{"compound": "Hf4CS", "space_group": "Pnma, no. 62", "system": "(101)-oriented surface", "method": "r²SCAN", "WF [eV]": 3.87}
{"compound": "InC (indium carbide)", "space_group": "P63/mmc, no. 194", "system": "(0001)-oriented surface, 5.0 Å film", "method": "GGA-PBEsol", "WF [eV]": 4.51}
{"compound": "MnFe intermetallic", "space_group": "P4/mmm, no. 123", "system": "(110)-oriented surface, 5.1 Å film", "method": "GGA-PBE", "remark": "doubtful", "WF [eV]": 4.81}
{"compound": "LaThTc4 intermetallic", "space_group": "P-3m1, no. 164", "system": "(0001)-oriented surface", "method": "GGA-PBE", "WF [eV]": 2.36}
{"compound": "CoNiGeSi", "space_group": "P21/m, no. 11", "system": "(001)-oriented surface, 5.8 Å film", "method": "GGA-PBE", "WF [eV]": 4.36}
{"compound": "B2 ScAl", "system": "(210)-oriented surface", "method": "r²SCAN", "WF [eV]": 3.62}
{"compound": "Sb2Te3", "system": "P substituting for Te (3-fold site) in a sheet, 3.7% P", "method": "GGA-PBE", "WF [eV]": 5.03}
{"compound": "InPb3 intermetallic", "space_group": "Pm-3m, no. 221", "system": "(110)-oriented surface", "method": "r2SCAN+rVV10", "WF [eV]": 3.85}
{"compound": "tetragonal tungsten silicide", "space_group": "I4/mmm, no. 139", "system": "(001)-oriented surface, 11.7 Å film", "method": "GGA-PBEsol", "WF [eV]": 4.53, "expt.": "WSi2 (I4/mmm): work function = 4.62 eV"}
{"compound": "TaNb5P6 (tantalum niobium phosphide)", "space_group": "Imm2, no. 44", "system": "(010)-oriented surface, 10.0 Å film", "method": "r²SCAN", "WF [eV]": 4.71}
{"compound": "PdInSn intermetallic", "space_group": "P3m1, no. 156", "system": "(11-20)-oriented surface, 3.4 Å film", "method": "GGA-PBE", "WF [eV]": 4.15}
{"compound": "NbW2S4Se2", "space_group": "Cm, no. 8", "system": "two-dimensional (2D) nanosheet, 1 layer", "method": "rev-vdW-DF2", "remark": "doubtful", "WF [eV]": 5.93}
{"compound": "Cu3Au-type ZrIr3", "system": "(111)-oriented surface, 13.8 Å film", "method": "GGA-PBE", "WF [eV]": 4.68}
{"compound": "IrCoAl2 intermetallic", "system": "slab model of the (110) surface, about 8 Å thick, with Ge for the outermost Al", "method": "GGA-PBEsol", "WF [eV]": 4.89}
{"compound": "tetrataenite (FeNi)", "system": "(110)-oriented surface, 8.7 Å film", "method": "r2SCAN+rVV10", "WF [eV]": 4.71}
{"compound": "zinc-blende indium monobismuthide", "system": "(110)-oriented surface, 14.2 Å film", "method": "GGA-PBEsol", "WF [eV]": 4.14}
{"compound": "orthorhombic molybdenum hemicarbide", "system": "(010)-oriented surface, 6.0 Å film", "method": "GGA-PBE", "WF [eV]": 3.82, "expt.": "Mo2C (phase not stated): work function = 4.74 eV"}
{"compound": "Ba3LaBi2 intermetallic", "space_group": "Immm, no. 71", "system": "(001)-oriented surface", "method": "GGA-PBE", "WF [eV]": 1.77}
{"compound": "LaRhSb (lanthanum rhodium antimonide)", "space_group": "Pnma, no. 62", "system": "(010)-oriented surface", "method": "r2SCAN+rVV10", "WF [eV]": 3.52}
{"compound": "TiTaGe2Si2", "space_group": "F222, no. 22", "system": "(110)-oriented surface, 4.2 Å film", "method": "r²SCAN", "WF [eV]": 4.48}
{"compound": "FeBC", "space_group": "P63mc, no. 186", "system": "(10-10)-oriented surface, 4.7 Å film", "method": "GGA-PBE", "remark": "doubtful: the cells may differ in a second way, such as a distortion that only some of them made, so their differences needn't come from the stated change", "WF [eV]": 4.68}
{"compound": "CsCl-type ruthenium monosilicide", "system": "(100)-oriented surface", "method": "r2SCAN+rVV10", "WF [eV]": 4.72}
{"compound": "face-centered cubic palladium", "system": "(001)-oriented surface, 5.9 Å film", "method": "GGA-PBE", "WF [eV]": 5.11, "expt.": "Pd (Fm-3m): work function = 4.98 eV (mean value over faces)"}
{"compound": "Ga2NAs", "space_group": "C2/m, no. 12", "system": "(110)-oriented surface, 6.8 Å film", "method": "GGA-PBEsol", "WF [eV]": 4.42}
{"compound": "TaS2 (tantalum(IV) sulfide)", "space_group": "R-3m, no. 166", "system": "two-dimensional (2D) nanosheet, 3 layers", "method": "DFT-LDA", "WF [eV]": 5.35, "expt.": "TaS2 (P63/mmc): work function = 5.6 eV"}
{"compound": "YPd2", "space_group": "Imma", "system": "(112) surface", "method": "r²SCAN", "WF [eV]": 3.79}
{"compound": "Th3SbO5", "space_group": "P4/nmm, no. 129", "system": "(001)-oriented surface", "method": "r2SCAN+rVV10", "WF [eV]": 5.73}
{"compound": "TiW7 intermetallic", "space_group": "Cmmm, no. 65", "system": "(010)-oriented surface, 4.5 Å film", "method": "GGA-PBEsol", "WF [eV]": 4.70}
{"compound": "CsPt2Ge (cesium platinum germanide)", "space_group": "R-3m, no. 166", "system": "(0001)-oriented surface", "method": "GGA-PBE", "WF [eV]": 1.19}
{"compound": "CoNi intermetallic", "space_group": "Pmmn, no. 59", "system": "(001)-oriented surface, 8.5 Å film", "method": "GGA-PBEsol", "WF [eV]": 4.32}
{"compound": "Sr5Ge3", "space_group": "I4/mcm", "system": "(001) surface", "method": "GGA-PBE", "WF [eV]": 3.46}
{"compound": "ZrGe (zirconium monogermanide)", "space_group": "Fm-3m, no. 225", "system": "(001)-oriented surface, 10.8 Å film", "method": "GGA-PBE", "WF [eV]": 4.29}